Calculated properties

According to r²SCAN+U+rVV10, NaTl2TiI6 (P1) has a Weiss constant θ of 0.88 K.
At the r2SCAN level, SnPbBa (P3m1) shows a conduction-band density-of-states effective mass of 0.76 m0, a conduction band effective density of states N_c at 300 K of 1.7e+19 cm⁻³, an energy of the next conduction band above the lowest one of 0.48 eV, a valence-band hole effective mass of 0.10 m0, a m_h* (DOS) of 0.71 m0 and a N_v at 300 K of 1.5e+19 cm⁻³.
According to r2SCAN, ZnMgSr2 (P4/mmm) has a Mg quadrupolar coupling constant C_Q (absolute value) of 0.694 MHz, a highest ν_NQR(Mg) of 0.208 MHz, a V_zz at the Zn nucleus of 0.09 ×10²¹ V/m², a zinc electric field gradient (EFG) asymmetry parameter of 0.00, a Zn quadrupolar coupling constant C_Q (absolute value) of 0.256 MHz and a highest ν_NQR(Zn) of 0.077 MHz.
At the r²SCAN with spin–orbit coupling level, electrons in SmIrSi3 (I4mm) (remark: The undoped crystal's own electrons and holes change the coefficient by 10 μV/K or more up to 10²¹ per cm³ at 300 K, up to 10²¹ at 600 K and up to 10²¹ at 900 K, and the second set's often at heavier doping and lower temperature too. Those values, of which some even have their sign reversed, hang on the overlap, and on giving electrons and holes the same relaxation time. In the DFT code and without spin-orbit coupling, HSE06 gives these bands no gap) shows a (S²σ/τ)_max at T = 300 K of 0.00020 ×10¹⁰ W/(m K² s).
According to r2SCAN, InGeTaS5 (P-1) has a Ge–S nearest-neighbor distance of 2.21 angstrom, a Ta–S nearest-neighbor distance of 2.32 angstrom and an In–S nearest-neighbor distance of 2.83 angstrom.
At the r²SCAN+rVV10 level, K2TiBr2Cl4 (I4/mmm) shows a conduction-band density-of-states effective mass of 7.7 m0, a conduction band effective density of states N_c at 300 K of 5.4e+20 cm⁻³, an energy of the next conduction band above the lowest one of 0.00 eV, a valence-band hole effective mass of 1.5 m0, a m_h* (DOS) of 4.0 m0 and a N_v at 300 K of 2e+20 cm⁻³.
At the r2SCAN level, Bi2Ag5O6 (P-31m) shows a resistivity × MFP, worst axis of 53.2 ×10⁻¹⁶ Ω m² and a charge-current spin polarization P_j of -21 %.
According to PET-OMAD-S (machine-learned potential), Bi2Sc3Se (Immm) has a G_Hill of 37.22 GPa, a polycrystalline Young's modulus (Hill) of 94.59 GPa, a Poisson's ratio (Voigt–Reuss–Hill average) of 0.271, a longitudinal acoustic velocity (polycrystalline average) of 4.027 km s⁻¹, a S-wave velocity of the polycrystalline material of 2.258 km s⁻¹ and a Debye temperature Θ_D from the average sound velocity of 259.6 K.
At the r2SCAN level, the (101) face of Zn2Ca3Ba (P4mm) (Zn-terminated, with Ca beneath) shows an E_vac − E_F of 3.0 eV.
According to r²SCAN+rVV10, PuRbI4 (C2/m) has an electron effective mass m_e* along the b direction of 2.5 m0.
According to TM, A15 Nb3Si (Pm-3n) has a calculated band gap E_g of 0.0 eV. Experiment gives Nb3Si (Pm-3n) a band gap of 0 eV (a metal, no gap).
At the r²SCAN+rVV10 level, La6GeSb2Te3 (C2/m) shows a per-atom electron population of the occupied La(5d) states of 2.0, a per-atom electron population of the occupied La(4f) states of 0.2, an occupied La 4f band center relative to the Fermi level of -2.00 eV, a per-atom electron population of the occupied Ge(4s) states of 1.4, an occupied Ge 4s band center relative to the Fermi level of -7.66 eV and a per-atom electron population of the occupied Ge(4p) states of 3.1.
According to r²SCAN+rVV10 shifted to the HSE06 gap, NpKH2Cl8 (P-1) has a calculated optical absorption onset relative to E_g of 0.88 eV, a direct absorption edge (α = 10 μm⁻¹) of 3.59 eV, a 589 nm absorption coefficient due to k-conserving transitions of 0.00 per μm and an ideal solar cell efficiency for a 0.5 μm thick absorber with direct absorption only of 2.5 %.
At the r²SCAN+rVV10 with HSE06 band edges level, P-3m1 Sb2Te(0001) on R-3m CdCN2(01-12) (remark: this method failed a lab check: a barrier's change between two metals on one substrate) shows an n-SBH of 2.55 eV and a p-SBH of 1.05 eV.
At the HSE06 level, RhSbS (Pca21) shows a calculated minimum direct band gap of 1.82 eV, a calculated band gap including spin-orbit coupling of 1.47 eV and a calculated SOC-corrected minimum direct gap of 1.74 eV.
At the r²SCAN+rVV10 level, ZrP2Se (Pm) shows a V_zz at the Zr nucleus of 6.91 ×10²¹ V/m², a zirconium electric field gradient (EFG) asymmetry parameter of 0.10, a Zr quadrupolar coupling constant C_Q (absolute value) of 29.4 MHz, a highest ν_NQR(Zr) of 8.80 MHz, a V_zz at the Se nucleus of 3.20 ×10²¹ V/m² and a selenium electric field gradient (EFG) asymmetry parameter of 0.64.
According to r2SCAN, Mn11Pd21 (P4/mmm) (at 600 K) has a force from third-order IFCs as % of that from second-order IFCs at classical thermal displacements of 26 and a 100 × τ_4ph⁻¹/τ_total⁻¹ for heat-carrying modes of 12.
At the r²SCAN+U level, Fe2O3 (I212121) shows a maximum local magnetic moment of 3.96 Bohr magnetons, a magnetic polarization J of 0.53 T and an energy of the lowest non-ferromagnetic order relative to the ferromagnetic state of -275 meV per magnetic atom. As measured, Fe2O3 (maghemite) has a saturation magnetisation of 0.535 T. As measured, Fe2O3 (α, corundum, R-3c) has an ordered moment of 5 μB (for Fe, approximate, neutron diffraction).
According to Boltzmann equation in PET-MAD, on a structure that the potential relaxed and DFT didn't, Zn3As2 (P42/nmc) (temperature: 300) has a mean relative phonon linewidth at 300 K (BTE, machine-learning potential) of 24.01 %.
According to r2SCAN, AgAu2Zn8 (Immm) has a 450 nm reflectance of 66 %, a 550 nm reflectance of 70 %, a 633 nm reflectance of 77 % and a 650 nm reflectance of 78 %.
According to r2SCAN, LiAgRhCl6 (P-31c) has a V_zz at the Li nucleus of 0.00 ×10²¹ V/m², a V_zz at the Ag nucleus of -1.12 ×10²¹ V/m², a silver electric field gradient (EFG) asymmetry parameter of 0.00, a V_zz at the Rh nucleus of -4.34 ×10²¹ V/m², a rhodium electric field gradient (EFG) asymmetry parameter of 0.00 and a V_zz at the Cl nucleus of 20.2 ×10²¹ V/m².
According to r2SCAN, NpNa4S5 (I4/m) has a formation enthalpy of -1.4 eV atom⁻¹.
At the r²SCAN+rVV10 level, the (001) face of VCuAg2Te4 (P-42m) (terminated by half a layer of Cu, with 2 Te beneath) shows a surface energy γ of 0.5 J m-2.
According to r2SCAN, AuMg8 (I4/mmm) has a mean Bader atomic volume of magnesium of 16.6 Å^3 and a mean Bader atomic volume of gold of 55.4 Å^3.
According to r2SCAN, RuCu2O6 (P321) has a theoretical density of 6.11 g/cc, an energy relative to the most stable decomposition products of 110 meV atom⁻¹, a cohesion energy of 4.11 eV atom⁻¹ and a total density of states (TDOS) at E_F of 0.40 per eV per atom.
According to r2SCAN, NpInPb2O8 (Cmmm) has a magnitude of the spin contribution to the neptunium magnetic moment in the presence of SOC of 1.09 Bohr magnetons.
According to r²SCAN on a learned potential's paths, interstitial Zn (Zn_i) diffusion in Ta2Zn3O8 (C2/c) (ion charge: 2, path: the easiest) has an E_mig of 0.50 eV.
At the HSE06 with spin–orbit coupling level, GeAsTe3 (P-31m) shows a thermopower S (undoped, T = 300 K) of -553 μV/K, a thermopower S (undoped, T = 600 K) of -254 μV/K and a thermopower S (undoped, T = 900 K) of -155 μV/K.
At the r²SCAN+rVV10 level, Hg2KCsSbAs (P3m1) shows a formation enthalpy of -0.4 eV atom⁻¹.
At the r²SCAN with spin–orbit coupling level, orthorhombic ZnCu2SiS4 shows an intrinsic S_aa(900 K) of -672 μV/K, an undoped b-axis Seebeck coefficient at 900 K of -830 μV/K and a thermoelectric power of the undoped crystal parallel to the c axis at 900 K of -682 μV/K.
At the HSE06 level, HfTiPd6 (P4/mmm) (1 + 1 superlattice) shows a density of states within about 0.4 eV of the Fermi energy of 0.427 states/eV per atom.
According to r²SCAN+rVV10, AgGd2KSe4 (Cmcm) has a Néel temperature T_N of 6.6 K, a mean-field critical temperature of 12 K, a Weiss constant θ of -17 K, a total magnon bandwidth W_mag of 1.1 meV, a highest magnon speed of 0.53 km s⁻¹ and a magnon velocity (minimum) of 0.07 km s⁻¹.